Calculated properties

With r2SCAN with HSE06 band edges, we obtain for C at the O position in strontium orthogermanate (space group No. 70) (remark: further charges may be stable) a ZPL energy for electron capture by the +2 charge state of 2.70 eV, a lattice relaxation energy for electron capture by the +2 charge state of 1.51 eV, an average phonon energy for electron capture in charge state +2 of 94 meV, a classical barrier for electron capture by multiphonon emission at a center of charge +2 of 0.24 eV, a vertical emission energy for radiative electron capture by the +2 state of 1.20 eV and a spectral width of the emission at T = 300 K (e⁻ capture, initial q = +2) of 0.91 eV. With r2SCAN+U and HSE06, we obtain for NiU3O10 (nickel uranium oxide) (space group No. 2) a maximum polar LO phonon wavenumber of 925 cm⁻¹. Calculations on Li2HgMnCl6 (lithium mercury manganese chloride) (space group No. 146) with r2SCAN+U yield a theoretical bandgap energy of 2.47 eV. With r²SCAN, we obtain for the Mg-Ti-Ir-In compound MgTiIrIn (space group No. 216) a K_0 of 147 GPa. Calculations on Ge with an a-Hf0.9Si0.1O2 overlayer with r2SCAN with hybrid band edges (remark: a learned potential made the glass; this method failed its lab check) yield a conduction band discontinuity (Hf0.9Si0.1O2 minus Ge) of 2.826 eV and a valence band discontinuity (barrier for holes from Ge into Hf0.9Si0.1O2) of 3.035 eV. With r²SCAN, we obtain for titanite-type CaSi2O5 (space group No. 15) a single-axis rms displacement u_rms (Ca, 298 K) of 0.075 Å, a single-axis rms displacement u_rms (Si, 298 K) of 0.054 Å and a single-axis rms displacement u_rms (O, 298 K) of 0.068 Å. With r²SCAN, we obtain for Ti4AuAlC2 (titanium gold aluminum carbide) (space group No. 187) a theoretical E_g (with SOC) of 0.00 eV. With r2SCAN+U shifted to the HSE06 gap, we obtain for FrMgVF6 (space group Imma) a lowest photon energy with direct absorption coefficient α_dir ≥ 1 μm⁻¹ of 6.35 eV, a theoretical absorption edge offset above E_g of 2.59 eV, a lowest photon energy with direct absorption coefficient α_dir ≥ 10 μm⁻¹ of 6.72 eV, a linear absorption coefficient (direct transitions, 589 nm) of 0.00 per μm and a photovoltaic efficiency limit of a 0.5 μm film from direct optical transitions of 0.0 %. Calculations on LiMn3F7 (lithium manganese fluoride) (space group No. 63) with r2SCAN+U yield a net magnetic moment μ of 0.00 μB per atom. With r²SCAN, we obtain for LaMg5In7 (space group Imm2) a Re(ε) at 633 nm of -20 and an Im(ε) at 633 nm of 29. Calculations on monolayer BiTeI stacked on monolayer MoSe2 with r2SCAN+rVV10 yield an E_bind of 13.30 meV/Å², an interface spacing of 3.624 Å and an interfacial dipole step ΔV of -0.014 eV. With r²SCAN, we obtain for YScO3 (space group Imma) an energy above hull (E_hull) of 83 meV/atom, a cohesion energy of 7.12 eV atom⁻¹ and a ρ_calc of 4.83 g/cm^3. Measurements on YScO3 (perovskite, Pnma) find a density of 4.931 g/cm³ (from unit-cell volume). With HSE06 + spin-orbit coupling, we obtain for half-Heusler YNiBi a 300 K thermoelectric power (TEP) without doping of 52 uV/K, a 600 K thermoelectric power (TEP) without doping of 1 uV/K and a 900 K thermoelectric power (TEP) without doping of -17 uV/K. Calculations on V_Se-mediated Cl_Se diffusion in zinc blende ZnSe (+3 charge state) with RPA+ on HSE06's orbitals (remark: The guest and the vacancy have formal charges of one sign, so they may repel, and be kept together only by the definition; this method missed its lab check) yield a three-dimensional diffusion barrier of 1.43 eV. With GGA-PBEsol, we obtain for YInIr2O7 (space group Imma) a K_0 of 212 GPa. With HSE06, we obtain for germanium oxide (space group No. 70) a formation energy of -1.66 eV atom⁻¹. When GeO2 (phase not stated) is measured, the formation enthalpy is -138.7 kcal/mol (crystalline). Calculations on the (010) surface of HgZn3Te4 (space group Cm) (8.7 Å film) with BEEF-vdW (remark: doubtful: it includes the strain energy of another functional's geometry) yield a γ_surf of 0.22 J/m2. With HSE06, we obtain for GeSbTe3 (space group No. 11) (at 2 GPa) a theoretical bandgap energy of 0.00 eV. Calculations on a (100) slab of Ca-Pd-In compound CaPd2In7 (space group No. 139) (9.2 Å film) with HSE06 yield a theoretical bandgap energy of 0.00 eV. Calculations on stannous sulfide (space group No. 62) with HSE06+D3 yield a cell volume per atom of 23.1 Å³/atom. In the lab, it shows a volume of 24.31 Å³/atom (diffraction). With r2SCAN+rVV10, we obtain for amorphous Al60Mg34Zr6 oxide (remark: a learned potential made the glass) a c_v (harmonic, 500 K) of 0.971 J/(g K) and a c_v (harmonic, 600 K) of 1.02 J/(g K). Calculations on stannite Cu2ZnSiS4 (space group I-42m) (at 300 K) with r²SCAN yield a phonon frequency below which 50% of the heat is carried for a grain size of 100 nm of 54 cm⁻¹ and a phonon frequency below which 90% of the heat is carried for a grain size of 100 nm of 98 cm⁻¹. With r²SCAN, we obtain for Fe5Al4 (space group I4/mmm) a number of 3d electrons per iron atom in filled states of 6.8, an iron 3d band centre (filled states only, Fermi level at zero) of -2.78 eV, a number of 3p electrons per aluminum atom in filled states of 2.4 and an aluminum 3p band centre (filled states only, Fermi level at zero) of -4.20 eV. Calculations on Sn3SeS2 (space group No. 164) with HSE06 + spin-orbit coupling yield a 600 K thermoelectric power (TEP) without doping of -33 uV/K and a 900 K thermoelectric power (TEP) without doping of -17 uV/K.